Simulation summary

Compound & Space group & System & Method & Result & measured \\
\hline
CoPt & Amm2 & - & PBEsol+DMFT & linear specific heat coefficient γ 43.98 mJ/(mol K²) & - \\
tetragonal FeIr$_2$ & I4/mmm & - & r²SCAN & hull distance 70 meV/atom; cohesive energy of the solid 6.38 eV atom⁻¹; total density of states (TDOS) at E$_F$ 0.85 per eV per atom; unenhanced Sommerfeld coefficient γ 6.00 mJ/(mol K²); crystallographic density D$_x$ 18.01 g/cm^3; heat of formation with spin-orbit effects included -0.078 eV atom⁻¹ & - \\
galena (lead sulfide) (PbS) & Fm$\bar{3}$m & temperature: 300 & self-consistent phonons (a learned potential corrected by r2SCAN, on DFT's structure as the potential relaxed it when warm) & SCPH vibrational entropy S$_{vib}$ at 300 K (r2SCAN-corrected potential) 90.4 J/(mol K); temperature above which the structure is dynamically stable by SCPH with a machine-learning potential corrected to r2SCAN 0.0 K; degree of anharmonicity σ at 300 K from SCPH with a machine-learned potential corrected to r2SCAN, neglecting zero-point vibrations 0.37 & standard entropy = 91.2 J/(mol K) (298.15 K, evaluated compilation) \\
SmSI-type hafnium nitride chloride (HfNCl) & - & - & r2SCAN+rVV10 & entropy of lattice vibrations at 50 K 4.8 J/(mol K); entropy of lattice vibrations at 100 K 19.8 J/(mol K); entropy of lattice vibrations at 200 K 48.3 J/(mol K); entropy of lattice vibrations at 298 K 70.5 J/(mol K); entropy of lattice vibrations at 600 K 116.4 J/(mol K); entropy of lattice vibrations at 1000 K 153.0 J/(mol K) & - \\
orthorhombic NbPt$_2$ & Immm & (001) biaxial strain, ε = -0.8% & PBEsol+DMFT & linear specific heat coefficient γ 3.789 mJ/(mol K²) & - \\
monoclinic MnPt$_5$ & C2/m & - & r²SCAN & hull distance 41 meV/atom; cohesive energy of the solid 5.59 eV atom⁻¹; total density of states (TDOS) at E$_F$ 1.07 per eV per atom; unenhanced Sommerfeld coefficient γ 15.12 mJ/(mol K²); crystallographic density D$_x$ 18.86 g/cm^3; heat of formation with spin-orbit effects included -0.301 eV atom⁻¹ & - \\
cubic LiHgN & F$\bar{4}$3m & - & r²SCAN & hull distance 615 meV/atom; cohesive energy of the solid 1.94 eV atom⁻¹; total density of states (TDOS) at E$_F$ 0.05 per eV per atom; unenhanced Sommerfeld coefficient γ 0.33 mJ/(mol K²); crystallographic density D$_x$ 9.10 g/cm^3; heat of formation with spin-orbit effects included 0.320 eV atom⁻¹ & - \\
tetragonal HfVGe (001) surface & P4/nmm & 7.2 Å slab & PBEsol+DMFT & linear specific heat coefficient γ 12.489 mJ/(mol K²) & - \\